DFT results

Compound & Space group & System & Functional & Result & observed \\
\hline
Tl$_{2}$HfI$_{6}$ & Fm$\bar{3}$m, No. 225 & - & PBE & heat of formation -0.78 eV atom⁻¹ & - \\
Li2CaSiO4 & P3121 & -1.2% uniaxial strain along [0001] & HSE06@PBE & calculated lowest direct band-gap energy E$_{dir}$ 6.923 eV & - \\
Y$_{3}$RhCu & R3, No. 146 & - & r2SCAN, from the Fermi surface & mean plasma frequency 1.48 eV & - \\
HfNbAl$_{6}$ & Cmmm, No. 65 & - & PET-OMAD-S (machine-learned potential) & heat of formation -0.39 eV atom⁻¹ & - \\
TiH$_{2}$ & I4/mmm, No. 139 & using the ZrH$_{2}$ cell parameters & LDA & calculated bandgap 0.00 eV & unstrained TiH2 (phase not stated): band gap = 0 eV (a metal, no gap) \\
BaCu2Sn2 & C2/m & compare: mixture & LDA against the same mixture & energy above the competing phase assemblage in the local-density approximation 10 meV per atom & - \\
ScAlN$_{2}$ & P4/mmm, No. 123 & - & PBEsol & elastic-constant Debye temperature T$_{D}$ 997.1 K & - \\
YAg$_{2}$B$_{2}$C & I4/mmm, No. 139 & - & PBEsol & B$_{0}$ 149 GPa & - \\
galena (PbS) & Fm$\bar{3}$m, No. 225 & at a pressure of 4.5 GPa & PBE & atomic volume 25.1 Å^3/atom & PbS (Fm-3m) at ambient pressure: volume = 26.06 Å³/atom (250 K, diffraction) \\
fluorite-type BaF$_{2}$ & - & - & PET-OMAD-S (machine-learned potential) & average κ$_{L}$ at 300 K 5.389 W m-1 K-1; orientation-averaged phonon thermal conductivity at 300 K for isotopically pure material 5.399 W m-1 K-1 & thermal conductivity = 0.109 W/(cm K) (single crystal, 305 K) \\
Na$_{2}$ZrBr$_{6}$ & P$\bar{3}$1m, No. 162 & - & the Bethe-Salpeter equation (on r2SCAN's bands) & Bethe-Salpeter binding energy E$_{b}$ of the first singlet exciton 1.489 eV; splitting between the lowest singlet and the lowest bright exciton 380 meV; total oscillator strength of the first bright excitonic transition 0.18 per nm³; oscillator strength f of the lowest-energy bright exciton, maximized over light polarization 0.5 per nm³; ΔE$_{ST}$ 141.7 meV & - \\
WAl5 & P6322 & - & PBEsol & ρ$_{el}$-ph (T = 300 K, lowest-resistivity direction) 9.91 μΩ·cm; ratio of the resistivity along the least conductive direction to that along the most conductive 1.52; electron-phonon resistivity at 77 K in the Ziman approximation 1.16 μΩ·cm; temperature coefficient of resistivity (TCR) due to electron-phonon scattering at 300 K 0.403 % per K; Drude relaxation time at 300 K 28.5 fs; plasma frequency (PBEsol) 3.92 eV & - \\
RuBe & Pm-3m & - & PBEsol & heat of formation -0.15 eV atom⁻¹ & - \\
LaYI$_{3}$Cl$_{3}$ & P$\bar{6}$, No. 174 & - & r2SCANh & magnetization M 0.00 μB per atom & - \\
β-SrCN$_{2}$ & R$\bar{3}$m, No. 166 & -1.6% biaxial strain parallel to (0001) & mBJ & average electron effective mass 0.83 mₑ & - \\
SrPb(CO$_{3}$)$_{2}$ & Cm, No. 8 & - & r²SCAN & theoretical density 5.30 g/cm^3; formation energy ΔE$_{cp}$ relative to the most competing phases 24 meV per atom; E$_{coh}$ 5.64 eV atom⁻¹ & - \\
CsCl-type TaRu & - & - & r2SCAN, from the Fermi surface & mean plasma frequency 6.41 eV & - \\
Ga2I3 & P21/c & (110) surface, against: Si & HSE06, with the vacuum from r2SCAN+rVV10 & surface IP (HSE06) 6.19 eV; surface EA (HSE06) 3.18 eV & - \\
La$_{2}$BeCO & I4mm, No. 107 & - & r2SCAN+rVV10 & atomic volume 16.9 Å^3/atom & - \\
LaLuHg$_{2}$ & Fm$\bar{3}$m, No. 225 & - & PBEsol with the coupling to phonons & Sommerfeld constant γ 16.24 mJ/(mol K²) & - \\
LaCu$_{2}$ & P6/mmm, No. 191 & - & r²SCAN & lowest optical-branch frequency at the BZ center (negative for an imaginary mode) 118.0 cm⁻¹ & - \\
NaBaPo$_{3}$ & Cmcm, No. 63 & non-spin-polarized & r2SCAN+rVV10 & theoretical density 6.42 g/cm^3; E$_{coh}$ 3.10 eV atom⁻¹; density of states at the Fermi energy 0.319 per eV per atom & - \\
Y$_{6}$Bi$_{2}$Se$_{5}$S$_{7}$ & Pm, No. 6 & - & r2SCAN+D4 & theoretical density 4.67 g/cm^3; formation energy ΔE$_{cp}$ relative to the most competing phases 61 meV per atom & - \\
pyrite-type CdO$_{2}$ & - & - & r2SCAN+rVV10 & heat of formation -0.72 eV atom⁻¹ & - \\